DFT results

Task: estimate the r²SCAN result for AlB2-type LuB2 (P6/mmm).
Answer: unscreened free-electron (Drude) plasma energy 5.84 eV, minimum unscreened plasma energy over polarizations 5.68 eV, lowest volume plasmon energy E$_p$ 19.54 eV, threshold photon energy ħω_ib for interband absorption 1.27 eV, solar-weighted absorptance of an optically thick sample 49 % and luminous transmittance of a 10 nm thick film 46 %

Task: estimate the r2SCAN+rVV10 result for Pb$_2$Bi$_2$Po$_5$ (P$\bar{3}$m1).
Answer: ΔE$_f$ -0.2 eV atom⁻¹

Task: estimate the r²SCAN result for Sr vacancy hopping in tetragonal strontium titanium oxide (charge state -2) (remark: In 80 sites r2SCAN's value is 4.21 eV, so it may not be converged with the cell's size; not checked against measurements).
Answer: migration barrier for a nearest-neighbor hop of 3.90 Å 3.98 eV

Q: What does r2SCAN with HSE06 band edges give for a native N interstitial (N$_{\mathrm{i}}$) in Al$_7$BN$_8$ (Cm) (growth conditions giving the lowest defect formation energy) (remark: further charges may be stable)?
A: The formation energy in the +1 charge state with the Fermi level at the valence band maximum is 2.31 eV, the formation energy in the 0 charge state with the Fermi level at the valence band maximum is 3.75 eV, the formation energy in the -1 charge state with the Fermi level at the valence band maximum is 6.41 eV and the formation energy in the -2 charge state with the Fermi level at the valence band maximum is 10.80 eV.

Task: estimate the DD-RSH-CAM result for a neutral F vacancy defect (Va$_{\mathrm{F}}$) (next to 1 V) in Ge$_2$VF$_8$ (C2/m) (cell size N$_{atoms}$ = 33) (remark: doubtful).
Answer: theoretical largest spacing between adjacent energy levels near the Fermi level 3.075 eV

Task: estimate the HSEsol result for Zr$_6$Al$_2$GaN$_3$ (C2/m).
Answer: near-Fermi-level density of states (DOS, window half-width ≈ 0.4 eV) 0.294 states/eV per atom and energy relative to the composition-weighted average of Zr$_2$GaN and Zr$_2$AlN in their R$\bar{3}$m forms 3.256 meV per atom

Q: What does r²SCAN give for the columbite-type calcium metaniobate(010) surface?
A: The surface IP is 7.6 eV.

Q: What does r²SCAN give for LuAlO$_3$ (lutetium orthoaluminate) (Imma)?
A: The ΔE$_{hull}$ is 57 meV per atom, the crystal binding energy relative to isolated atoms is 6.85 eV atom⁻¹ and the density ρ is 8.37 g/cm^3.
Experimentally, LuAlO3 (perovskite, Pnma) has a density of 8.34 g/cm³ (single crystal).

Task: estimate the the RPA on formation and cohesion (on r2SCAN's orbitals) result for fluorite-type AuGa$_2$.
Answer: cohesive energy in the random-phase approximation 3.09 eV atom⁻¹ and random-phase-approximation (RPA) formation energy -0.174 eV atom⁻¹

Q: What does r²SCAN give for Fe$_6$GaSi (P$\bar{6}$m2)?
A: The total magnetic moment per atom is 1.8 μB/atom.

Q: What does r2SCAN+U give for NiTiO$_3$ (nickel titanium oxide) (P1)?
A: The mean atomic volume is 10 Å^3/atom.
When NiTiO3 (R-3) is measured, the volume is 10.11 Å³/atom (diffraction).

Q: What does r2SCAN+rVV10 give for AuIn$_5$Se$_8$ (F$\bar{4}$3m)?
A: The mean on-site interatomic force constant (IFC) for Au is 45 N/m, the mean on-site interatomic force constant (IFC) for In is 104 N/m and the mean on-site interatomic force constant (IFC) for Se is 109 N/m.

Q: What does PBEsol give for Cs3KO (P63/mmc)?
A: The density ρ is 2.45 g/cm^3, the energy relative to competing phases is 10 meV per atom and the total DOS at the Fermi energy is 0.16 per eV per atom.

Task: estimate the r2SCAN+U result for Cs$_2$NaTi$_3$F$_{12}$ (R$\bar{3}$m).
Answer: n-type DOS effective mass 5.3 mₑ, N$_C$ (300 K) 3.1e+20 per cm³, energy separation to the next conduction band of the same spin 0.04 eV, separation between the spin-up and spin-down conduction band minima 0.67 eV, effective mass of a hole (m*$_h$) 11 mₑ and m$_h$* (DOS) 7.3 mₑ

Task: estimate the r2SCAN+U result for Cs$_2$SrCo$_3$F$_{12}$ (C2/m).
Answer: n-type DOS effective mass 20 mₑ, N$_C$ (300 K) 2.3e+21 per cm³, energy separation to the next conduction band of the same spin 0.05 eV, separation between the spin-up and spin-down conduction band minima 0.03 eV, m$_h$* (DOS) 16 mₑ and VB effective density of states at 300 K 1.5e+21 per cm³

Q: What does r²SCAN give for Ca2LuSbO6 (R-3)?
A: The B/G ratio is 1.84, the v$_l$ is 6.53 km s⁻¹, the shear wave velocity is 3.67 km s⁻¹, the average sound velocity is 4.08 km s⁻¹, the θ$_{Debye}$ is 516 K and the κ$_{min}$ is 1.4 W/(m K).

Q: What does r2SCAN with HSE06 band edges give for a native O interstitial (O$_{\mathrm{i}}$) in pucherite (bismuth orthovanadate) (growth conditions giving the lowest defect formation energy)?
A: The ΔH$_f$ (E$_F$ = E$_{VBM}$ + E$_g$/2) is 2.36 eV.

Task: estimate the r²SCAN result for ordered ScIn$_{0.5}$Al$_{2.5}$ (Amm2).
Answer: ρλ product along the least favorable axis 14.2 ×10⁻¹⁶ Ω m²

Q: What does r2SCAN with HSE06 band edges give for Al substituting for Ge (AlGe) in ZnBeGe$_2$N$_4$ (I$\bar{4}$) (Wyck. 2d, x/a = 0, y/b = 0.5, z/c = 0.75) (remark: further charges may be stable)?
A: The unpaired electron count at charge 0 is 1 and the unpaired electron count at charge -1 is 0.00.

Task: estimate the r2SCAN+rVV10 shifted to the HSE06 gap result for AgAlGeSe$_4$ (I$\bar{4}$).
Answer: static refractive index n(0) 2.64, clamped-ion dielectric permittivity ε(∞) 6.98, refractive index n (λ = 589 nm) 2.92, birefringence in the long-wavelength limit 0.025, birefringence at 589 nm 0.040 and direct absorption edge (α = 1 μm⁻¹) 2.54 eV

Q: What does r²SCAN give for BaNi3As2 (C2/m)?
A: The mean atomic volume is 18 Å^3/atom.

Task: estimate the r²SCAN result for YBiMg$_2$O$_6$ (R3) (remark: signs depend on the cell's orientation).
Answer: piezoelectric stress constant (e$_{11}$) -0.32 C/m2, piezoelectric stress constant (e$_{14}$) 0.00 C/m2, piezoelectric stress constant (e$_{15}$) -0.01 C/m2, piezoelectric stress constant (e$_{22}$) 0.13 C/m2, piezoelectric stress constant (e$_{31}$) -0.60 C/m2 and piezoelectric stress constant (e$_{33}$) -1.26 C/m2

Q: What does r²SCAN give for MgBe2Zn2Te5 (R3m)?
A: The harmonic mean of the directional hole effective masses is 0.317 mₑ.

Task: estimate the r2SCAN+rVV10 result for Y$_2$TaTe$_5$ (P$\bar{1}$).
Answer: mean atomic volume 32 Å^3/atom

Task: estimate the r2SCAN with HSE06 band edges result for an O vacancy defect (VO) in BaY$_2$O$_4$ (barium yttrium oxide) (Pnma) (on the 4c site with fractional coordinates (0.07, 0.25, 0.57)) (remark: further charges may be stable).
Answer: unpaired electron count at charge +2 0.00, unpaired electron count at charge +1 1 and unpaired electron count at charge 0 0.00

Q: What does r2SCAN+SOC give for MgZrN$_2$ (I4$_1$/amd) (remark: The undoped crystal's own electrons and holes change the coefficient by 10 μV/K or more up to 10¹⁸ per cm³ at 900 K, and the second set's often at heavier doping and lower temperature too. Those values hang on the gap, and on giving electrons and holes the same relaxation time. r2SCAN usually makes a gap too narrow. HSE06 gives these bands a gap of 1.57 eV)?
A: The Seebeck coefficient S of the undoped material at 600 K is -358 uV/K and the Seebeck coefficient S of the undoped material at 900 K is -239 uV/K.

Q: What does r²SCAN give for Mn$_2$Ni$_2$PdCu (I4mm)?
A: The near-Fermi-level density of states (DOS, window half-width ≈ 0.4 eV) is 0.393 states/eV per atom, the DOS spin polarization near E$_F$ is -23.45 %, the maximum atom-resolved spin moment is 3.944 Bohr magnetons and the ΔE relative to the I4/mmm ordered structure (67% unlike pairs) is 6.557 meV per atom.

Task: estimate the r²SCAN result for Sc$_2$Zr$_3$Zn$_2$ (R3m).
Answer: interband imaginary permittivity ε″ at 0.5 eV 89, interband imaginary permittivity ε″ at 0.75 eV 48, interband imaginary permittivity ε″ at 1 eV 44, interband imaginary permittivity ε″ at 1.25 eV 31, interband imaginary permittivity ε″ at 1.5 eV 33 and interband imaginary permittivity ε″ at 2 eV 29

Q: What does r²SCAN give for Y$_2$GeO$_5$ (yttrium oxyorthogermanate) (C2/c) (600 K)?
A: The lattice thermal conductivity along the a axis within a single 100 nm grain is 1.8 W/(m K), the κ$_L$ along b in a single 100 nm grain is 1.8 W/(m K) and the single-grain lattice thermal conductivity κ$_l$ (c axis, 100 nm grain) is 1.7 W/(m K).

Q: What does HSE06 give for Cs$_2$ZnP$_2$Se$_6$ (P$\bar{1}$)?
A: The theoretical smallest valence-to-conduction band separation at the same k-point is 2.89 eV and the theoretical energy gap including spin-orbit interaction is 2.87 eV.

Task: estimate the r²SCAN result for Hf$_2$NiPdCu$_2$Ga$_2$ (P$\bar{4}$m2).
Answer: mean net atomic charge of Hf from Bader analysis 1.59 e, mean net atomic charge of Ni from Bader analysis -0.88 e, mean net atomic charge of Pd from Bader analysis -1.15 e, mean net atomic charge of Cu from Bader analysis -0.50 e and mean net atomic charge of Ga from Bader analysis -0.08 e

Task: estimate the r2SCAN+rVV10 result for YTeAt (Pmmn).
Answer: m$_h$* (DOS) 0.74 mₑ, VB effective density of states at 300 K 1.6e+19 per cm³ and VB1–VB2 splitting 0.02 eV